First-principles data

BaNb7O9 (001) [P4/mmm] on a Mo2N (001) [I4_1/amd] substrate, lattice match 2 was studied in r2SCAN+rVV10, where its work of separation equals 1.57 J/m², its shortest distance across equals 2.28 Å and its contact potential equals -0.576 eV.
Within r2SCAN with spin–orbit coupling, CB electrons in rock salt lanthanum monoarsenide (remark: The undoped crystal's own electrons and holes change the coefficient by 10 μV/K or more up to 10¹⁹ per cm³ at 300 K, up to 10²⁰ at 600 K and up to 10²⁰ at 900 K, and the second set's often at heavier doping and lower temperature too. Those values hang on the overlap, and on giving electrons and holes the same relaxation time. r2SCAN can close a real gap. HSE06 gives these bands no gap) is found to have a Seebeck coefficient at 300 K (doping 1e+18 per cm³) of -63 μV/K, a Seebeck coefficient at 300 K (doping 1e+19 per cm³) of -85 μV/K, a Seebeck coefficient at 300 K (doping 1e+20 per cm³) of -69 μV/K and a Seebeck coefficient at 300 K (doping 1e+21 per cm³) of -22 μV/K.
Within DFT (PBEsol), trigonal HgPb5Se3Te3 in #156 is found to have a formation energy of -0.36 eV per atom.
tetragonal ErSiTi in #129 was studied in DFT (r2SCAN), where its volume equals 20.1 Å³ per atom.
Within r2SCAN+rVV10, the (211) surface plane of cubic NaPrTe2 in #227 (terminated by a half layer of NaPrTe2 over NaPrTe2, from the bulk band edges) (remark: 4f levels left out) is found to have a surface electron affinity of 3.66 eV.
Within DFT (r2SCAN), Y2RuIrIn in Imm2 is found to have a states at the Fermi level of 0.49 per eV per atom.
Within r2SCAN+rVV10, Lu6IrBr10 in P-1 is found to have a net spin moment (with spin-orbit coupling) of 0.94 μB per formula unit.
Within hybrid DFT (HSE06), orthorhombic Ag2KSe4Ta in #40 is found to have a theoretical least direct gap of 2.44 eV, a theoretical band gap with spin-orbit coupling of 2.41 eV and a theoretical least direct gap with spin-orbit coupling of 2.41 eV.
Within DFT (r2SCAN), rhombohedral F6Rb4Ru in #167 is found to have an electronic permittivity of 2.31, a lowest optical vibration at Γ of 40 cm⁻¹ and a highest vibration at Γ, with the longitudinal shift of 419 cm⁻¹.
trigonal SeTeZr in #156 (under biaxial strain of +2.4% in the (0001) plane) was studied in r2SCAN+rVV10, where its lattice constant a equals 3.972 Å, its lattice constant c equals 19.29 Å, its density equals 5.629 g/cm³, its mean distance to the nearest neighbour equals 2.805 Å, its shortest distance from Te to its first shell of neighbours equals 2.903 Å and its longest distance from Te to its first shell of neighbours equals 2.930 Å.
Within DFT (r2SCAN), triclinic CsCa(N3)3·H2O in #2 is found to have an energy above hull of 206 meV/atom, a cohesive energy of 4.20 eV/atom and a density of 2.49 g/cm³.
Within DFT (r2SCAN), Rh8Pd in I4/mmm is found to have a resistivity times mean free path along worst axis of 4.72 ×10⁻¹⁶ Ω m².
Within DFT (r2SCAN), cubic AgAuCuZn in #216 is found to have an elastic constant (C11) of 139 GPa, an elastic constant (C12) of 132 GPa and an elastic constant (C44) of 68.3 GPa.
Within r2SCAN+rVV10, triclinic C5H6O4 in #2 is found to have a volume of 9.0 Å³ per atom. When it is measured, the volume is 9.75 Å³/atom (110 K, diffraction).
CrF6 in R-3 (at 4 GPa) was studied in r2SCAN50, where its theoretical band gap equals 5.97 eV.
Within DFT (r2SCAN), monoclinic BiFeNa2O4 in #10 (at the lattice parameters of Na2TlFeO4) is found to have a mean distance to the nearest neighbour of 2.176 Å and a mean distance from the Bi site to its 6 nearest neighbours of 2.307 Å.
BaSr4In2 in R-3m was studied in DFT (r2SCAN), where its mean Bader basin volume (Ba) equals 35.3 Å³, its mean Bader basin volume (Sr) equals 27.1 Å³ and its mean Bader basin volume (In) equals 74.0 Å³.
Within DFT-LDA, trigonal SeSr3Te2 in #164 is found to have a lowest optical phonon at the zone centre (negative if imaginary) of 70.03 cm⁻¹.
monoclinic Cs4F7Mo in #12 was studied in r2SCAN+U, where its mean electron effective mass equals 1.10 electron masses.
monoclinic Cl7In3U in #8 was studied in hybrid DFT (HSE06), where its sizes of the largest moments within atomic spheres (U) equals 1.87 μB.
Electrons in CaVF7 in P21/m was studied in r2SCAN with spin–orbit coupling (remark: The electrons are so heavy that they may hop rather than move in bands, which the calculation assumes), where its highest power factor over relaxation time (300 K) equals 6.9 ×10¹⁰ W/(m K² s), its highest power factor over relaxation time (600 K) equals 5.7 ×10¹⁰ W/(m K² s) and its highest power factor over relaxation time (900 K) equals 4.3 ×10¹⁰ W/(m K² s).
tetragonal AuMo4V5 in #123 was studied in DFT (r2SCAN), where its wavelength (dip in reflectance) equals 430 nm and its reflectance (dip in reflectance) equals 55 %.
rhombohedral P4Zr3 in #166 was studied in DFT (PBEsol), where its lowest optical phonon at the zone centre (negative if imaginary) equals 66.67 cm⁻¹.
LiAsTeO6 in P-31c was studied in hybrid DFT (HSE06), where its theoretical band gap equals 4.70 eV.